{"compound": "Rb₂V₂Br₅Cl", "space_group": "Amm2, orthorhombic", "method": "PBEsol", "remark": "not the ground state", "ΔH_f [eV atom⁻¹]": -1.35}
{"compound": "ScOBr", "space_group": "P4/nmm, tetragonal", "method": "r2SCAN", "lowest optical-branch frequency at the BZ center (negative for an imaginary mode) [cm^-1]": 43.10, "ε_∞ (isotropic average)": 4.259, "directionally averaged long-wavelength refractive index": 2.064, "birefringence (n_e − n_o)": -0.286}
{"compound": "La-Fe-Al compound LaFe₄Al₈", "space_group": "I4/mmm, tetragonal", "system": "(110)-oriented surface, 2 Al termination above 2 Al and 2 Fe and, on the other side, LaFe₂ termination above 2 Al", "method": "r2SCAN", "mean E_surf [J/m²]": 1.78, "average of the principal surface stresses (mean of both faces, tension positive) [N/m]": 1.2}
{"compound": "Ho(SeO₃)Cl", "space_group": "Pnma, orthorhombic", "method": "r2SCAN", "rms atomic displacement of holmium per Cartesian direction at 0 K [Å]": 0.033, "rms atomic displacement of selenium per Cartesian direction at 0 K [Å]": 0.040, "rms atomic displacement of chlorine per Cartesian direction at 0 K [Å]": 0.065, "rms atomic displacement of oxygen per Cartesian direction at 0 K [Å]": 0.065}
{"compound": "tantalum cobalt phosphide (Ta₄CoP)", "space_group": "P4/mcc, tetragonal", "method": "r2SCAN", "λ_e-ph": 0.38, "relative contribution of the three lowest phonon branches to λ [%]": 12, "superconducting transition temperature [K]": 0.20, "superconducting critical temperature T_c (anisotropic calculation) [K]": 0.17, "McMillan T_c [K]": 0.23, "Tc (Allen-Dynes) [K]": 0.23}
{"compound": "Sc-Au compound ScAu", "space_group": "Pnma, orthorhombic", "method": "r2SCAN", "mean Bader charge on scandium atoms [e]": 1.66, "mean Bader charge on gold atoms [e]": -1.66}
{"compound": "NaAlPH", "space_group": "P6₃mc, hexagonal", "method": "r2SCAN", "lowest optical-branch frequency at the BZ center (negative for an imaginary mode) [cm^-1]": 82.84, "ε_∞ (isotropic average)": 5.235, "directionally averaged long-wavelength refractive index": 2.288, "birefringence (n_e − n_o)": -0.358}
{"compound": "TmZn3", "space_group": "Pnma", "method": "r2SCAN", "middle principal plasma frequency normalised by the highest": 0.89, "flat-surface absorptance averaged over the solar spectrum [%]": 39, "daylight transmittance at a film thickness of 200 nm [%]": 0.00, "negative of the ratio of the real to the imaginary part of the permittivity at 555 nm": 0.11, "reflectance R at λ = 555 nm [%]": 55, "ΔR between polarizations at 555 nm [points]": 13}
{"compound": "Sr-Ag-Zn compound SrAg₆Zn₆", "space_group": "C2/m, monoclinic", "system": "neutral Zn vacancy (site 1 of 2), 26-site supercell, all Δμ = 0 relative to the elemental phases", "method": "r2SCAN", "defect formation enthalpy ΔH_f [eV]": 0.82}
{"compound": "In₄Te₃Se", "space_group": "P2/c, monoclinic", "method": "r²SCAN+rVV10", "elastic stiffness C46 [GPa]": 4.3}
{"compound": "yttrium indium oxide (Y₃InO)", "space_group": "P1, triclinic", "method": "r²SCAN+rVV10", "compression modulus [GPa]": 58}
{"compound": "potassium tin bromide (KSnBr₃)", "space_group": "Cmcm, orthorhombic", "method": "r²SCAN+rVV10", "energy separation between the two highest valence bands [eV]": 0.65}
{"compound": "gadolinium zirconium oxide (Gd₃ZrO)", "space_group": "Pm-3m, cubic", "method": "r2SCAN", "mean Bader charge on gadolinium atoms [e]": 0.82, "mean Bader charge on zirconium atoms [e]": -0.96, "mean Bader charge on oxygen atoms [e]": -1.49}
{"compound": "iron chromium oxide (FeCr₂O₄)", "space_group": "Cmcm, orthorhombic", "experiment": "FeCr2O4 (Fd-3m): highest zone-centre phonon = 674 cm⁻¹ (single crystal, Raman)", "method": "r²SCAN+U", "remark": "has imaginary modes; without LO-TO splitting", "ω_max(Γ) [cm^-1]": 660}
{"compound": "scheelite-type SrMoO₄", "space_group": "I4₁/a, tetragonal", "system": "O vacancy", "method": "r²SCAN with HSE06 band edges", "remark": "further charges may be stable", "zero-phonon line for electron capture in charge state +2 [eV]": 2.90, "lattice relaxation energy for electron capture by the +2 charge state [eV]": 1.37, "mean phonon energy of the q → q − 1 electron-capture transition with q = +2 [meV]": 52, "Huang–Rhys factor S (lower bound, electron capture, q = +2)": 26.4, "classical nonradiative multiphonon (NMP) barrier for electron capture in charge state +2 [eV]": 0.43, "luminescence peak if a centre of charge +2 captures an electron radiatively [eV]": 1.53}
{"compound": "K2In2GeO6", "space_group": "C2/m", "method": "r²SCAN + spin-orbit coupling", "r²SCAN energy gap with spin-orbit interaction [eV]": 2.97}
{"compound": "Ba₂Ag₂ZnO₂Se₂", "space_group": "Cmce, orthorhombic", "method": "r²SCAN + spin-orbit coupling", "valence-band spin splitting Δ_v [meV]": 0.00, "α (VB spin splitting) [eV Å]": 0.00, "CB spin splitting [meV]": 0.00, "conduction-band spin-splitting coefficient α [eV Å]": 0.00}
{"compound": "hexagonal Pd₂Si (10-10) deposited on tetragonal AlGaAs₂ (100) [zincblende (110)]", "method": "r²SCAN+rVV10 with HSE06 band edges", "remark": "this method failed a lab check: a barrier's change between two metals on one substrate", "φ_Bn [eV]": 1.07, "φ_Bp [eV]": 0.680}
{"compound": "Ca3Pd2Zn7", "space_group": "R-3m", "method": "r2SCAN", "electron occupation of the 4d subshell per palladium atom": 9.6, "occupied Pd 4d band center relative to the Fermi level [eV]": -3.08, "electron occupation of the 3d subshell per zinc atom": 10, "occupied Zn 3d band center relative to the Fermi level [eV]": -7.46}
{"compound": "Sr₂Si₂Se₅", "space_group": "P2₁/c, monoclinic", "system": "F incorporated on the Se sublattice, Wyckoff 4e, x = 0.33, y = 0.51, z = 0.29", "method": "r²SCAN+rVV10 with HSE06 band edges", "(-1/+1) CTL above the VBM [eV]": 2.01, "(-1/+1) CTL below the CBM [eV]": 0.84}
{"compound": "ThSiO₄", "space_group": "Ia-3d, cubic", "experiment": "ThSiO4 (tetragonal, I41/amd): density = 6.7 g/cm³ (298 K)", "method": "r2SCAN", "mass per unit volume [g/cm3]": 6.72, "E_coh per atom [eV atom⁻¹]": 7.07}
{"compound": "ScNiZn11", "space_group": "C2/m", "method": "r2SCAN", "electron occupation of the 3d subshell per scandium atom": 2.3, "occupied Sc 3d band center relative to the Fermi level [eV]": -1.59, "electron occupation of the 3d subshell per nickel atom": 9.1, "occupied Ni 3d band center relative to the Fermi level [eV]": -1.86, "electron occupation of the 3d subshell per zinc atom": 10, "occupied Zn 3d band center relative to the Fermi level [eV]": -7.74}
{"compound": "magnesium nickel telluride (MgNi₂Te₃)", "space_group": "P6₃22, hexagonal", "system": "+1.6% (0001) biaxial strain", "method": "PBEsol+SOC", "volume per atom [Å³ per atom]": 20.4}
{"compound": "niobium arsenide (Nb₄As₃)", "space_group": "Cmcm, orthorhombic", "method": "r2SCAN", "G [GPa]": 84.5, "Poisson ratio": 0.29, "mass per unit volume [g/cm3]": 8.08, "B [GPa]": 170, "Pugh's ductility index (B/G)": 2.04}
{"compound": "Li-Mg-Ir compound LiMg₂Ir", "space_group": "Fm-3m, cubic", "method": "r2SCAN", "bare plasma frequency ω_pl [eV]": 5.76, "Fermi-surface rms average of v_F [×10⁵ m/s]": 8.18, "ρλ [×10⁻¹⁶ Ω m²]": 12.7}
{"compound": "Na₃UI₂Cl₆", "space_group": "C2/m, monoclinic", "method": "r²SCAN+U", "electron density-of-states effective mass [m_e]": 11, "conduction band effective density of states N_c at 300 K [per cm³]": 8.6e+20, "energy separation to the next conduction band of the same spin [eV]": 0.00, "energy of the opposite-spin conduction band minimum above the CBM [eV]": 0.51, "effective hole mass [m_e]": 18, "density-of-states mass m_d* for holes [m_e]": 12}
{"compound": "potassium silver oxide (KAgO₂)", "space_group": "Pmmm, orthorhombic", "system": "-3% (001) biaxial strain", "method": "HSE12", "calculated band gap [eV]": 2.91}
{"compound": "Hf-Ti-Ag-Au compound HfTiAgAu", "space_group": "P4mm, tetragonal", "method": "r2SCAN", "bare plasma frequency ω_pl [eV]": 3.51, "Fermi-surface rms average of v_F [×10⁵ m/s]": 3.99, "ρλ [×10⁻¹⁶ Ω m²]": 16.9, "lowest plasma frequency ω_p [eV]": 2.89, "highest plasma frequency ω_p in any direction [eV]": 3.78, "resistivity–mean free path product along the best axis [×10⁻¹⁶ Ω m²]": 14.4}
{"compound": "tetragonal ZrO₂ (001) on a cation-ordered rock-salt Li₃NbO₄ (100) substrate", "method": "r²SCAN+rVV10", "work of separation [J/m²]": 1.03, "shortest interatomic distance across the interface [Å]": 1.88, "interface dipole Δ [eV]": 1.92}
{"compound": "thallium tungsten oxide (Tl₂WO₆)", "space_group": "P2/c, monoclinic", "method": "r2SCAN", "net magnetization [Bohr magnetons per atom]": 0.00}
{"compound": "B2 NiAl", "space_group": "Pm-3m, cubic", "method": "r2SCAN", "net magnetization [Bohr magnetons per atom]": 0.00}
{"compound": "Y₂P₄O₁₃", "space_group": "C222₁, orthorhombic", "system": "at a temperature of 300 K", "method": "r2SCAN", "third-order anharmonic force in classically sampled thermal configurations as a percent of the harmonic force": 13}